crystal; space group; case; theory; result; lab value
RbEuP4O12; P21/c; -; r2SCAN meta-GGA; "E_hull 0.0 meV per atom; cohesive energy per atom 5.37 eV/atom; ρ_calc 3.71 g/cm³"; -
CuNi2CoSc4; R-3m, #166; -; r2SCAN meta-GGA; "electric field gradient Vzz at Co 0.58 ×10²¹ V/m²; EFG asymmetry parameter η at the Co site 0.00; unsigned quadrupole coupling constant (QCC) of Co 5.93 MHz; highest zero-field quadrupole resonance frequency of the Co nuclei 1.27 MHz; electric field gradient Vzz at Ni -0.30 ×10²¹ V/m²; EFG asymmetry parameter η at the Ni site 0.00"; -
BeO; P4_2/mnm, #136; -; evGW@r2SCAN; calculated minimum direct band gap 11.08 eV; BeO (wurtzite, P63mc): band gap 10.6 eV
GaHf2C; P6_3/mmc, #194; B_i defect; r2SCAN meta-GGA; "binding energy of a single interstitial B atom 0.08 eV; effective volume of one added boron atom -2.3 Å^3; change in total cell magnetisation on addition of one boron atom 0.00 Bohr magnetons"; -
AgPd6Mn; P4/mmm, #123; -; r2SCAN meta-GGA; "Mn 3d projected DOS at the Fermi level (states/eV per Mn atom) 0.15; Pd 4d projected DOS at the Fermi level (states/eV per Pd atom) 1.01; Ag 4d projected DOS at the Fermi level (states/eV per Ag atom) 0.092"; -
PtWHf2; P4/mmm, #123; -; r2SCAN meta-GGA; formation energy -0.57 eV/atom; -
LiCuZnSiS4; I-4; -; r2SCAN meta-GGA; "ρ_calc 3.29 g/cm³; E_hull (compound itself excluded from the hull) 12 meV per atom; cohesive energy per atom 3.84 eV/atom"; -
orthorhombic Ge2ON2 (010) deposited on rhombohedral LiRhO2 (0001); -; -; r2SCAN+rVV10 with HSE06 band edges; "VBO (Ge2ON2 relative to LiRhO2) -0.88 eV; CBO (Ge2ON2 relative to LiRhO2) 0.19 eV"; -
Nb7Sr6O21; R-3, #148; -; r2SCAN meta-GGA; "plasma energy ħω_p 3.73 eV; rms band velocity at the Fermi level 5.72 ×10⁵ m/s; ρ0λ product 20.7 ×10⁻¹⁶ Ω m²; smallest intraband plasma frequency 3.68 eV; plasma frequency along the direction where it is highest 3.76 eV; best-axis ρλ 20.2 ×10⁻¹⁶ Ω m²"; -
GaRh2B2; I4/mmm, #139; -; DFT (PBEsol); "DOS within ~0.2 eV of EF 0.331 states/eV per atom; direction-averaged Drude plasma frequency 4.319 eV; Drude ħω_p (ab-plane component) 4.937 eV; ωp ∥ c 2.687 eV; ρ0λ averaged over transport directions 12.94 10⁻¹⁶ Ω m²; basal-plane ρλ 9.799 10⁻¹⁶ Ω m²"; -
Rh2SrGe; Cmcm, #63; -; r2SCAN meta-GGA; formation energy -0.66 eV/atom; -
Pd2Y2Ge3; Cmcm, #63; -; r2SCAN meta-GGA; "ρ_calc 7.55 g/cm³; E_hull (compound itself excluded from the hull) 4 meV per atom; cohesive energy per atom 4.92 eV/atom; density of states at the Fermi energy 0.44 per eV per atom"; -